Calculated properties

an estimate of Ce³⁺'s light (PBEsol ΔSCF and a learned potential's force constants, scaled to measurement) predicts that Cs2LuYSi2S8 (space group C2, monoclinic) has an estimated Ce³⁺ 5d–4f photoluminescence (PL) energy of 2.57 eV.